Computed values

When monoclinic Rb2ZnPt2O6 [C2/m, No. 12] is calculated with r²SCAN, the E_hull is 0.0 meV atom⁻¹, the energy of cohesion is 4.04 eV per atom, the calculated density is 7.40 g/cm3 and the energy of formation including the spin-orbit interaction is -1.201 eV per atom.

When tetragonal Mg2HgZn2Se5 [I-4m2, No. 119] is calculated with r2SCAN + spin-orbit coupling, the Seebeck coefficient α at 900 K without doping is -560 μV K⁻¹.

When manganese aluminum boride MAB phase [Cmmm, No. 65] (uniaxially strained by +2% along [001]) is calculated with MVS, the density of electronic states g(E) within roughly 0.2 eV on either side of the Fermi level is 0.612 states/eV per atom, the spin polarization ratio near the Fermi energy is -36.91 % and the max. atomic spin moment m_s is 2.449 Bohr magnetons. In experiments on unstrained Mn2AlB2 (Cmmm), the ordered moment is 0.71 μB (for Mn, at 1.6 K, by neutron diffraction).

We ran optPBE-vdW on neutral N_i in trigonal Sc3Zn2Ga [P-3m1, No. 164] (36-site supercell) and found that its density of electronic states g(E) within roughly 0.4 eV on either side of the Fermi level is 0.702 states/eV per atom.

We ran r²SCAN on the orthorhombic NaAg3O2 (010) surface [Ibam, No. 72] (top layer half a layer of Ag, then O, from the bulk band edges) and found that its surface IP is 5.18 eV.

We ran r²SCAN on Ti_Nb (next to 4 Nb and 12 V) in trigonal Nb3V8Mo [P3m1, No. 156] (1 in every 9 substituted) and found that its a is 5.052 Å, its c-axis lattice parameter is 8.035 Å, its average bond length at the dopant site (16 nearest neighbors) is 2.969 Å and its volume change per atom is -0.283 %.

When orthorhombic Sc2TiCo2 [Immm, No. 71] is calculated with r²SCAN, the second-order elastic constant C44 is 28.9 GPa, the second-order elastic constant C55 is 48.5 GPa and the second-order elastic constant C66 is 37.2 GPa.

We ran HSE06 on the (001) facet of orthorhombic dibarium silicide (Ba2Si) [Pnma, No. 62] (top layer Ba, then Si, from the bulk band edges) and found that its surface IP is 1.93 eV.

We ran r2SCAN+rVV10 on Ga3Br5 [P-1] and found that its calculated density is 4.01 g/cm3, its energy relative to competing phases is 26 meV atom⁻¹ and its energy of cohesion is 2.82 eV per atom.

When monoclinic Rb2NaInI4 [P2/m, No. 10] ((100) plane strained biaxially by -0.75%) is calculated with PBE0, the calculated min. direct gap is 4.256 eV.

We ran r2SCAN+U on triclinic AgNiFe9F30 [P-1, No. 2] and found that its B_0 is 30 GPa.

When cubic ZnSe (110) with an orthorhombic TiSi (001) overlayer is calculated with r2SCAN+rVV10 with HSE06 band edges (remark: this method failed a lab check: a barrier's change between two metals on one substrate), the φ_Bn is 0.81 eV and the φ_Bp is 1.53 eV.